First-principles data

formula & symmetry & case & method & remark & result & lab value \\
\hline
MoSeTe & P$\bar{3}$m1 & two-dimensional (2D) nanosheet, 1 layer & PBE+D2 & - & energy of cleavage 0.46 J m⁻² & - \\
CuScO$_{2}$:Mg ([Mg] = 10^19.85 cm⁻³, growth temperature 1100 °C, anion share 1, Cu share 1) & - & - & HSE06 defect energies in mass-action equilibrium & - & μ − μ$_{sat}$ -0.166 eV & - \\
HgPd$_{3}$H(111) & Pm$\bar{3}$m & - & r2SCAN+rVV10 & - & surface energy 1.38 J m⁻² & - \\
CoCa$_{2}$SiO$_{6}$ & P2$_{1}$/c & - & r2SCAN+U & - & ΔE$_{f}$ -2.50 eV/atom & - \\
V$_{3}$Co$_{3}$O$_{8}$ & R$\bar{3}$m & - & r²SCAN & - & average volume per atom 10.3 Å³/atom & - \\
TlV3O6(SeO3)2 & P63 & - & r2SCAN+rVV10 & - & ΔE$_{f}$ -1.86 eV/atom & - \\
FeNaB$_{4}$ & Pbam & - & a learned potential, Reuss's bound at 300 K, on a structure that the potential relaxed and DFT didn't & - & K$_{R}$ (300 K, MLIP) 152 GPa & - \\
ilmenite NaSbO3 & R-3 & +0.5% biaxial strain in the (0001) plane & PBEsol & - & static k value 7.9 & - \\
AlNi$_{5}$Si$_{2}$ & Pbam & - & PBE & - & shear modulus 71.6 GPa; modulus of elasticity in tension 191 GPa & - \\
NaGe$_{2}$H$_{3}$O & R$\bar{3}$m & - & HSE06 & - & theoretical bandgap 1.94 eV & - \\
WTiN$_{2}$ & P$\bar{6}$m2 & on the lattice of HfWN2 & r²SCAN & - & lowest zone-centre optic mode frequency (negative when imaginary) 170.6 1/cm & - \\
FeMnCuTe$_{3}$ & Cc & - & r²SCAN & - & largest altermagnetic splitting between spin-up and spin-down bands 0.31 eV; average altermagnetic (AM) splitting of opposite-spin bands 0.053 eV; energy of the lowest non-altermagnetic order relative to the lowest altermagnetic order 3.6 meV per magnetic atom & - \\
TcVCa$_{2}$O$_{6}$ & P2$_{1}$/c & - & r2SCAN linear response & - & Curie-Weiss temperature from linear response -667 K & - \\
MnAgKO$_{3}$ & P2$_{1}$/m & - & r2SCAN+U & - & mass density 4.42 g/cc & - \\
KAsO2 & Pbcm & - & PBE & - & mass density 3.08 g/cc; energy relative to competing phases -46 meV atom⁻¹; cohesive energy E$_{c}$ 4.06 eV/atom & - \\
Be2Os(CN)6 & Immm & - & PBEsol & - & electronic dielectric constant 2.86; frequency of the lowest Γ-point optical mode 64 1/cm; maximum phonon frequency ω$_{max}$ at Γ (with NAC) 2226 1/cm; total bandwidth of hyperbolic dispersion 416 1/cm; wavenumber of the lowest infrared-active vibration 202 1/cm & - \\
WY$_{6}$O$_{12}$ & R$\bar{3}$ & - & r2SCAN+rVV10 & - & ΔE$_{f}$ -3.68 eV/atom & formation enthalpy = -6694 kJ/mol \\
Ga$_{2}$AlCu$_{3}$O$_{6}$ & C2/m & - & PET-OMAD-S (machine-learned potential) & - & isotropic aggregate V$_{S}$ 3.210 km/s; Debye temperature from elastic constants 488.7 K & - \\
cristobalite-type BPO$_{4}$ & - & +3% biaxial strain in the (100) plane, other dimensions held & PET-OMAD-S+D3(BJ) (machine-learned potential) & - & energy difference ΔE with respect to the unstrained lattice 11.27 meV atom⁻¹; mean in-plane normal stress in the tension-positive convention 5.547 GPa & - \\
Ni$_{5}$Hf$_{4}$Tm & Amm2 & - & r²SCAN & 4f moments left out & magnetization M 0.00 μ_B/atom & - \\
SrCs$_{2}$I$_{2}$Cl$_{2}$ & I4/mmm & - & r²SCAN & - & ε$_{∞}$ (r2SCAN) 2.78 & - \\
AlNaO$_{2}$ & I$\bar{4}$2d & - & r²SCAN & - & electronic dielectric constant 2.52; frequency of the lowest Γ-point optical mode 142 1/cm; maximum phonon frequency ω$_{max}$ at Γ (with NAC) 917 1/cm & - \\
LiMo3Se3 & C2/m & - & HSE06 & - & theoretical bandgap 0.36 eV & - \\
Hg3S2F2 & I213 & - & r²SCAN & - & average volume per atom 19.6 Å³/atom & volume = 19.26 Å³/atom (diffraction) \\